Simulation summary

Calculations on Ta4AlC2 (Cmcm) with r2SCAN meta-GGA yield a shear modulus of elasticity of 121 GPa, an E of 311 GPa, a Poisson ratio of 0.28, a ρ of 13.3 g/cm³, a bulk modulus B of 239 GPa and a universal elastic anisotropy (A<sub>U</sub>) of 0.65.
With r2SCAN meta-GGA, we obtain for tetragonal SnPt<sub>2</sub>Ba<sub>5</sub> (I4/mcm) a shear modulus of elasticity of 10.7 GPa, an E of 28.4 GPa, a Poisson ratio of 0.33, a ρ of 6.71 g/cm³, a bulk modulus B of 27.9 GPa and a universal elastic anisotropy (A<sub>U</sub>) of 0.55.
Calculations on monoclinic PaTaO5 (C2/c, #15) with r²SCAN+rVV10 yield a shear modulus of elasticity of 92 GPa and an E of 241 GPa.
Calculations on orthorhombic Cr<sub>2</sub>TiZrGe<sub>2</sub> (Pmc2<sub>1</sub>) with r2SCAN meta-GGA yield a shear modulus of elasticity of 77 GPa and an E of 190 GPa.
With DFT (PBEsol), we obtain for trigonal Zr<sub>4</sub>B<sub>2</sub>C<sub>2</sub>O (P-3m1) a shear modulus of elasticity of 166 GPa and an E of 401 GPa.
Calculations on LaIr3 (R-3m) with r2SCAN meta-GGA yield a shear modulus of elasticity of 44.8 GPa, an E of 125 GPa, a Poisson ratio of 0.39, a ρ of 16 g/cm³, a bulk modulus B of 197 GPa and a universal elastic anisotropy (A<sub>U</sub>) of 4.7.
With r2SCAN meta-GGA, we obtain for La15GdO24 (C2) a shear modulus of elasticity of 43.2 GPa, an E of 116 GPa, a Poisson ratio of 0.34, a ρ of 5.97 g/cm³, a bulk modulus B of 120 GPa and a universal elastic anisotropy (A<sub>U</sub>) of 0.17.
Calculations on orthorhombic Ru<sub>3</sub>ZrSc<sub>2</sub>Si<sub>3</sub> (Amm2) with r2SCAN meta-GGA yield a shear modulus of elasticity of 105 GPa, an E of 264 GPa, a Poisson ratio of 0.25, a ρ of 6.75 g/cm³, a bulk modulus B of 176 GPa and a universal elastic anisotropy (A<sub>U</sub>) of 0.51.
With r²SCAN+rVV10, we obtain for hexagonal MoCrSe<sub>2</sub>S<sub>2</sub> (P-6m2) a shear modulus of elasticity of 30.6 GPa, an E of 75.6 GPa, a Poisson ratio of 0.24, a ρ of 5.39 g/cm³, a bulk modulus B of 36.3 GPa and a universal elastic anisotropy (A<sub>U</sub>) of 4.4.
With r2SCAN meta-GGA, we obtain for AlB2-type HfB2 (P6/mmm) a shear modulus of elasticity of 252 GPa and an E of 570 GPa. Experiment gives it a shear modulus of 228 GPa and a Young's modulus of 500 GPa (polycrystal).
With r²SCAN+rVV10, we obtain for tetragonal NiZnCu<sub>2</sub>Te<sub>4</sub> (I-42m) a shear modulus of elasticity of 10.8 GPa, an E of 30.4 GPa, a Poisson ratio of 0.41, a ρ of 6.32 g/cm³, a bulk modulus B of 57.9 GPa and a universal elastic anisotropy (A<sub>U</sub>) of 2.1.
Calculations on hexagonal Co<sub>3</sub>Th<sub>7</sub> (P6<sub>3</sub>mc) with r2SCAN meta-GGA yield a shear modulus of elasticity of 22.8 GPa, an E of 62.0 GPa, a Poisson ratio of 0.36, a ρ of 11.8 g/cm³, a bulk modulus B of 73.7 GPa and a universal elastic anisotropy (A<sub>U</sub>) of 0.14.
Calculations on CaNiF6 (R-3) with r2SCAN meta-GGA yield a shear modulus of elasticity of 19 GPa and an E of 46 GPa.
With r2SCAN meta-GGA, we obtain for monoclinic CdNaKO<sub>2</sub> (C2/m) a shear modulus of elasticity of 22 GPa and an E of 54 GPa.
Calculations on Ni2In-type CaH<sub>2</sub> with r2SCAN meta-GGA yield a shear modulus of elasticity of 32.6 GPa, an E of 80.4 GPa, a Poisson ratio of 0.23, a ρ of 2.10 g/cm³, a bulk modulus B of 47.1 GPa and a universal elastic anisotropy (A<sub>U</sub>) of 0.91. As measured, CaH2 (distorted PbCl2 type, Pnma) has a density of 1.9 g/cm³.
With r2SCAN meta-GGA, we obtain for rock-salt LaSb (Fm-3m) a shear modulus of elasticity of 33 GPa and an E of 83 GPa.
Calculations on tetragonal Bi<sub>2</sub>PdFeZr<sub>2</sub> (I-42d) with r2SCAN meta-GGA yield a shear modulus of elasticity of 53.2 GPa, an E of 140 GPa, a Poisson ratio of 0.31, a ρ of 9.96 g/cm³, a bulk modulus B of 124 GPa and a universal elastic anisotropy (A<sub>U</sub>) of 0.16.
With r²SCAN+U, we obtain for trigonal CrBa<sub>3</sub>Sb<sub>2</sub>O<sub>9</sub> (P-3m1) a shear modulus of elasticity of 96.3 GPa, an E of 238 GPa, a Poisson ratio of 0.24, a ρ of 6.83 g/cm³, a bulk modulus B of 151 GPa and a universal elastic anisotropy (A<sub>U</sub>) of 0.01.
Calculations on monoclinic Sn<sub>4</sub>LiTe<sub>5</sub> (C2/m) with r²SCAN+rVV10 yield a shear modulus of elasticity of 22 GPa and an E of 56 GPa.
Calculations on rhombohedral ZnMn<sub>2</sub>C (R-3m) with r2SCAN meta-GGA yield a shear modulus of elasticity of 83 GPa.
Calculations on monoclinic GaS (C2/m) with r²SCAN+rVV10 yield a shear modulus of elasticity of 19.5 GPa, an E of 48.4 GPa, a Poisson ratio of 0.24, a ρ of 3.88 g/cm³, a bulk modulus B of 22.9 GPa and a universal elastic anisotropy (A<sub>U</sub>) of 4.5. As measured, GaS (P63/mmc) has a bulk modulus of 37 GPa. As measured, GaS (hexagonal (lamellar), P63/mmc) has a density of 3.86 g/cm³.
With r2SCAN meta-GGA, we obtain for monoclinic Pt<sub>6</sub>Ba<sub>2</sub>GeSi (C2/m) a shear modulus of elasticity of 37.1 GPa, an E of 101 GPa, a Poisson ratio of 0.36, a ρ of 12 g/cm³, a bulk modulus B of 116 GPa and a universal elastic anisotropy (A<sub>U</sub>) of 0.51.
With r2SCAN meta-GGA, we obtain for CaAgGe2 (Pnma) a shear modulus of elasticity of 29 GPa and an E of 75 GPa.
With r2SCAN meta-GGA, we obtain for Sc2Zr3N6 (C2/m) a shear modulus of elasticity of 131 GPa and an E of 320 GPa.
Calculations on triclinic BiBa<sub>2</sub>O<sub>4</sub> (P1) with r2SCAN meta-GGA yield a shear modulus of elasticity of 39.9 GPa, an E of 104 GPa, a Poisson ratio of 0.31, a ρ of 7.02 g/cm³, a bulk modulus B of 89.2 GPa and a universal elastic anisotropy (A<sub>U</sub>) of 0.24.
With r²SCAN+rVV10, we obtain for BaAu2F12 (P1) a shear modulus of elasticity of 7.6 GPa, an E of 20.2 GPa, a Poisson ratio of 0.34, a ρ of 5.65 g/cm³, a bulk modulus B of 20.3 GPa and a universal elastic anisotropy (A<sub>U</sub>) of 2.7.
Calculations on rhombohedral Fe<sub>8</sub>MnTa<sub>3</sub> (R3m) with r2SCAN meta-GGA yield a shear modulus of elasticity of 112 GPa and an E of 281 GPa.
Calculations on trigonal Al<sub>2</sub>ScSi<sub>2</sub> (P-3m1) with r2SCAN meta-GGA yield a shear modulus of elasticity of 46.9 GPa, an E of 119 GPa, a Poisson ratio of 0.27, a ρ of 2.79 g/cm³, a bulk modulus B of 86.7 GPa and a universal elastic anisotropy (A<sub>U</sub>) of 0.44.
With r²SCAN+rVV10, we obtain for tetragonal SnSr<sub>4</sub>Te<sub>5</sub> (I4) a shear modulus of elasticity of 22.0 GPa, an E of 54.8 GPa, a Poisson ratio of 0.25, a ρ of 5.06 g/cm³, a bulk modulus B of 35.9 GPa and a universal elastic anisotropy (A<sub>U</sub>) of 1.5.
Calculations on orthorhombic Mo<sub>3</sub>Nb<sub>4</sub>Ti (Pmmm) with r2SCAN meta-GGA yield a shear modulus of elasticity of 57 GPa and an E of 157 GPa.
With r2SCAN meta-GGA, we obtain for hexagonal VCuS<sub>2</sub> (P6<sub>3</sub>/mmc) a shear modulus of elasticity of 39.8 GPa, an E of 102 GPa, a Poisson ratio of 0.28, a ρ of 4.52 g/cm³, a bulk modulus B of 61.2 GPa and a universal elastic anisotropy (A<sub>U</sub>) of 5.0.
Calculations on tetragonal MnBaPF (P4/nmm) with r2SCAN meta-GGA yield a shear modulus of elasticity of 35 GPa and an E of 88 GPa.